First-principles data

orthorhombic SiS2 (space group Ibam) by OFR2 -> mean atomic volume 25.2 Å3/atom; vs expt.: volume 24.96 Å³/atom (diffraction)
SrMn(CO3)2 (space group R-3) by r2SCAN+U -> Curie-Weiss temperature θCW -23 K
Na2Au2Si (space group C2/c) by r2SCAN -> plasma energy ħω_p 4.12 eV, square root of the mean-square Fermi velocity 7.28 ×10⁵ m/s, ρ·λ 22.7 ×10⁻¹⁶ Ω m², minimum plasma energy ħω_p 2.93 eV, maximum plasma frequency 5.44 eV, product of resistivity and electron mean free path along the most favourable axis 13.8 ×10⁻¹⁶ Ω m²
tetragonal CaTiO3 (space group I4/mcm), +0.8% uniaxial deformation along [100] by r2SCAN (remark: doubtful) -> CBM effective mass 0.87 m_0
Ni5CuSb2 (space group I4/mmm) by r2SCAN -> shortest Ni–Cu distance 2.62 Å, shortest Ni–Ni bond length 2.62 Å, shortest Ni–Sb distance 2.62 Å
Ca4AsSe2I (space group P2/m) by r2SCAN+rVV10 shifted to the HSE06 gap -> computed E_onset − Eg 0.42 eV, E_onset (direct absorption, α = 10/μm) 2.93 eV, linear absorption coefficient (direct transitions, 589 nm) 1.0 per μm, theoretical maximum power conversion efficiency of a 0.5 μm thick solar cell from direct absorption 21.8 %
HgAsP (space group P3m1) by r2SCAN+rVV10 -> elastic constant C11 102 GPa, elastic constant C12 19.8 GPa, elastic constant C13 11.8 GPa, elastic constant C33 29.7 GPa, elastic constant C44 3.0 GPa, elastic constant C14 -4.1 GPa
1L-phosphorene/1L-MoTe2 by r2SCAN+rVV10 -> adhesion energy 18.9 meV Å⁻², d_int 3.66 Å, interface dipole barrier 0.121 eV
(211)-oriented Mo3Co4ZnGe4 surface (space group I-42m), non-spin-polarized by r2SCAN+rVV10 (remark: may be polar) -> surface energy σ 2.73 J m-2
YVMnSi2 (space group I-4m2) by r2SCAN -> Re εr at 633 nm wavelength 8.2, imaginary part of the dielectric function at 633 nm 22
marcasite-type FeSe2 (space group Pnnm), Br on Se's site by r2SCAN with HSE06 band edges -> unpaired-spin count for q = +1 0.00, unpaired-spin count for q = 0 1, unpaired-spin count for q = -1 0.00
thortveitite-type In2Si2O7, -2.4% uniaxial deformation along [010], cell otherwise fixed by G0W0+BSE -> index of refraction n at a wavelength of 589 nm accounting for electron-hole attraction 1.838
Cu4SiP8 (space group I41/a), H in an interstitial position (H_{i}), at the allowed chemical potentials that minimize its formation energy by r2SCAN with HSE06 band edges -> defect formation energy E^f for a mid-gap Fermi level 1.69 eV
CaCoIrAs2 (space group I-4m2), 193Ir Mössbauer spectrum by r2SCAN -> Ir isomer shift relative to Ir metal -0.50 mm/s
(10-11)-oriented PrAl2Si2 surface (space group P-3m1) by r2SCAN+rVV10 -> work function φ 3.52 eV
SmZnPO (space group R-3m), T/K = 300 by r2SCAN -> lattice thermal conductivity 9.1 W m⁻¹ K⁻¹, isotope-pure lattice thermal conductivity (LTC) 9.4 W m⁻¹ K⁻¹, phonon thermal conductivity κph in grains of size 100 nm 4.9 W m⁻¹ K⁻¹, thermal diffusivity due to phonons 4.3 mm²/s, CV 2.12 MJ/(m³ K), heat-capacity-weighted anharmonic phonon linewidth as a percentage of frequency 1.8